Formula	Symmetry	Case	Theory	Remark	Result	expt.
Tb₅Si₃B	P6₃/mcm, no. 193	-	DFT (r2SCAN)	-	principal EFG component Vzz at the Si site 3.32 ×10²¹ V/m²; silicon electric field gradient (EFG) asymmetry parameter 0.33; principal EFG component Vzz at the B site 0.57 ×10²¹ V/m²; boron electric field gradient (EFG) asymmetry parameter 0.00; B quadrupolar coupling constant CQ (absolute value) 0.560 MHz; maximum boron nuclear quadrupole resonance (NQR) frequency 0.280 MHz	-
(H3O)2ZrF6	C2/c	electrons	r2SCAN + spin-orbit coupling	The electrons are so heavy that they may hop rather than move in bands, which the calculation assumes	absolute Seebeck coefficient S(T = 900 K) at doping level N = 1e+18 cm⁻³ -850 μV K⁻¹; absolute Seebeck coefficient S(T = 900 K) at doping level N = 1e+19 cm⁻³ -652 μV K⁻¹; absolute Seebeck coefficient S(T = 900 K) at doping level N = 1e+20 cm⁻³ -454 μV K⁻¹; absolute Seebeck coefficient S(T = 900 K) at doping level N = 1e+21 cm⁻³ -251 μV K⁻¹	-
Ba2Ag4GaSn3	P-4m2	-	DFT (r2SCAN)	-	closest Ag–Ga contact distance 2.79 Å; closest Ag–Sn contact distance 2.79 Å; closest Ba–Sn contact distance 3.64 Å	-
Ba2TiO4	P21/c	-	vdW-DF2	-	mean atomic volume 19.0 A^3/atom	volume 17.61 Å³/atom (diffraction)
BaSrRhO₃	C2/m, no. 12	N-on-O substitution (site 2 of 3), 1 in every 18 substituted	hybrid DFT (HSE06)	doubtful: it includes the strain energy of another functional's geometry	substitution energy 4.50 eV	-
ordered Hf₀.₇₅Ti₀.₂₅N	Cmmm, no. 65	-	DFT (r2SCAN)	-	bulk modulus B 276 GPa	-
FeNi₂GaN	P4/mmm, no. 123	-	DFT (r2SCAN)	-	average Bader volume per Fe atom 10.3 Å³; average Bader volume per Ni atom 10.7 Å³; average Bader volume per Ga atom 13.8 Å³; average Bader volume per N atom 7.8 Å³	-
Na3Ti2Si2O8(PO4)	Cc	-	hybrid DFT (HSE06)	-	theoretical Eg 4.76 eV	-
LiBa₄Sb₃O₁₂	Im3̄m, no. 229	-	DFT (r2SCAN)	-	averaged Li self-IFC 22 N/m; averaged Ba self-IFC 111 N/m; averaged Sb self-IFC 552 N/m; averaged O self-IFC 176 N/m	-
CaSn₀.₇₅Rh₀.₂₅O₃	Pnma, no. 62	substitutionally disordered alloy	DFT (r2SCAN)	-	mean absolute spin magnetic moment within Rh atomic spheres 0.52 μB	-
PaHTe₂	R3m, no. 160	-	r2SCAN+rVV10	-	electron effective mass 4.00 m_e	-
TaNbRu₅Co	P4/mmm, no. 123	Fe-on-Co substitution, 1 in every 4 substituted	BEEF-vdW	-	N(E) within ~0.4 eV of EF 1.107 states/eV per atom; spin polarization near the Fermi level 0.61 %; largest local magnetic moment (spin contribution) 1.905 μB	-